NaKS (space group P4/nmm) by B3PW91 → computed direct band gap 3.336 eV
BaLaScZrO₆ (space group C2/m), start: r²SCAN by GW (G0W0 from r²SCAN) → computed bandgap energy 5.72 eV
MnPtCu₂ (space group I4̄m2) by r2SCAN → formation energy from the elements -0.34 eV/atom
LiNpSbS₄ (space group Imma) by r²SCAN+rVV10 → V_zz(Li) 0.011 ×10²¹ V/m², asymmetry parameter of the electric field gradient at Li 0.71, absolute value of the nuclear quadrupole coupling constant of lithium 0.011 MHz, highest NQR transition frequency for Li 0.006 MHz, V_zz(Sb) -3.77 ×10²¹ V/m², asymmetry parameter of the electric field gradient at Sb 0.96
SrCaMgSbAs (space group Cmc21), at 300 K by r²SCAN+rVV10 → cubic anharmonicity of the forces at classical thermal amplitudes as a percentage of the harmonic term 18, percentage contribution of four-phonon processes to the scattering of heat-carrying phonons 5, percentage of lattice thermal conductivity from wave-like tunnelling 3
Zn2GeSiN4 (space group P21), Li on Zn's site, site 2a at 0.08 0 0.37 by r²SCAN with HSE06 band edges (remark: further charges may be stable) → ZPL energy for electron capture by the 0 charge state 3.42 eV, relaxation energy for electron capture in charge state 0 0.73 eV, average phonon energy for electron capture in charge state 0 67 meV, lower bound on the Huang–Rhys factor S for electron capture in charge state 0 11.0, classical energy barrier to non-radiative electron capture by the defect in charge state 0 2.46 eV, luminescence peak if a centre of charge 0 captures an electron radiatively 2.68 eV
Mg3Ge2O5(OH)4 (space group P31m) by r²SCAN+rVV10 → volume per atom 10.4 Å3/atom
TlGaSSe (space group P6₃mc), +3.6% biaxial strain in the (0001) plane, other dimensions held by PET-MAD-S 1.6+D3(BJ) (machine-learned potential) → strain energy E_s 18.75 meV atom⁻¹, average in-plane stress (σ_xx + σ_yy)/2 (tensile > 0) 3.012 GPa
C10H8N12O2Zn2 (space group C2/c) by r²SCAN+rVV10 → V_zz(Zn) 4.77 ×10²¹ V/m², asymmetry parameter of the electric field gradient at Zn 0.54, absolute value of the nuclear quadrupole coupling constant of zinc 14.1 MHz, highest NQR transition frequency for Zn 4.01 MHz, V_zz(O) 13.5 ×10²¹ V/m², asymmetry parameter of the electric field gradient at O 0.87
SrAg₄Sb₂ (space group R3̄m), dilute Cu impurity by r2SCAN (remark: it replaces Ag; with a chemical potential of 0.0 eV for the replaced atom) → heat of solution ΔH_sol from the pure element 0.22 eV
La₂CrSbO₇ (space group Imma) by r²SCAN+U → bulk modulus 175 GPa
ordered AgInSe₀.₅S₁.₅ (space group C2), +1.5% biaxial strain in the (001) plane, other dimensions held by HSE06 → mean distance to the closest neighbouring atom 2.539 angstrom, shortest S–neighbor distance in the first coordination shell 2.499 angstrom, maximum first-shell bond length around sulfur 2.624 angstrom
ordered Rb₁.₅Na₀.₅ThS₃ (space group C2/m), at 600 K by r²SCAN+rVV10 → median free path of the heat carriers 11 nm, median speed of heat-carrying phonons 1.8 km s⁻¹, median phonon lifetime (heat-carrying modes) 5.1 ps
polar orthorhombic HfO₂ (space group Pca2₁), Sc_Hf–Al_Hf complex by HSE06 (remark: the host may rearrange around Al_Hf–Sc_Hf(0)) → net spin magnetic moment m_s at defect charge 0 0 μB
ordered W₀.₂₅Mo₀.₇₅Te₀.₅Se₀.₅S (space group P3m1) by r²SCAN+rVV10 → elastic constant C11 194 GPa, elastic constant C12 54.3 GPa, elastic constant C13 11.3 GPa, elastic constant C33 50.2 GPa, elastic constant C44 15.6 GPa, elastic constant C14 -0.2 GPa
ordered SnSe₀.₆Te₀.₄ (space group Immm) by LDA (remark: doubtful: it includes the strain energy of another functional's geometry) → formation energy from the elements -0.33 eV/atom
demicheleite-(Br) (BiSBr), on the r2SCAN+rVV10 structure by G0W0 from PBE → computed bandgap energy 2.66 eV [experiment: band gap = 1.95 eV (experimental value quoted from Springer Materials)]
Zr2TiCo3 (space group Imma) by r2SCAN → site-resolved magnetic moment (Ti) -0.32 μB
BaCu2P2 (space group I4/mmm) by r2SCAN → modulus of rigidity (G) 37.8 GPa, Young's modulus E 96.4 GPa, Poisson's ratio σ 0.28, density ρ 5.63 g/cm³, B 70.6 GPa, universal anisotropy index A^U 1.2
Gd₂W₄O₁₅ (space group P1̄), (0 1 0) surface, terminated by O over O and W by r2SCAN → surface energy per unit area 0.98 J/m^2
ordered BeSnSb₀.₅P₁.₅ (space group C2) by HSE06 → minimum vertical separation between the two lowest conduction bands near the CBM (HSE06, up to 5 eV) 0.12 eV
Mn₂Pd₃ (space group I4/mmm), spins parallel by MS-B86bl → magnetization M 1.85 μ_B/atom
Y₂TcO₅ (space group I4/m) by r2SCAN → formation energy from the elements -3.03 eV/atom
YGe(001) (Cmcm) on a SrBi₂Ta₂O₉(100) (Cmc2₁) substrate by r²SCAN+rVV10 → shortest nearest-neighbor distance across the interface 2.08 angstrom, interfacial dipole -2.24 eV
Pm-3m PdCu3(110) on P63mc GaN(11-20) by r²SCAN+rVV10 (remark: this method failed a lab check: work of separation) → interfacial work of separation 1.98 J/m^2
amorphous Si3N4, I on N's site, mean over sites by HSE06 (remark: this method failed its lab check in oxides; a learned potential made the glass; the carrier often lies away from the defect) → E(2+/+) - E_VBM 1.73 eV, E_CBM - E(2+/+) 2.48 eV, E(+/0) - E_VBM 1.22 eV, E_CBM - E(+/0) 2.99 eV, E(0/-) - E_VBM 2.86 eV, E_CBM - E(0/-) 1.35 eV
AlSeCl (space group Pmmn), at 2 GPa by GLLB-SC → computed bandgap energy 2.47 eV
Mn₅Co₆Ga (space group Cmmm) by r2SCAN → bulk modulus 202 GPa
Nb₆AuAl (space group Pm3̄) by r2SCAN → unscreened free-electron (Drude) plasma energy 3.32 eV, lowest plasmon frequency 18.89 eV, plasmonic quality factor −ε_1/ε_2 at 633 nm 0.32, fraction of incident sunlight absorbed by an opaque specimen 34 %, visible light transmittance of a 10 nm film 17 %, ⟨ε_2^inter⟩ (800–2500 nm) 60
Sc₂Ni₉Ga (space group P4/mmm) by PBEsol+DMFT → largest persistent d-electron local moment in the paramagnet 0.200 μB, highest instantaneous on-site magnetic moment of the d electrons 1.014 μB, quasiparticle mass renormalization 1.522
LiHfNiAl (space group F4̄3m) by r²SCAN+SOC → energy separation of the spin-split valence bands 91 meV, spin splitting Δ_CB 0.00 meV, SOC-induced spin-splitting parameter α (conduction band) 0.12 eV Å
Cu₂Sc₂O₅ (space group Pna2₁), (1 0 0) surface, terminated by O over Cu, Sc and O by r2SCAN → sphere-integrated magnetic moment of the topmost copper atoms 0.54 μB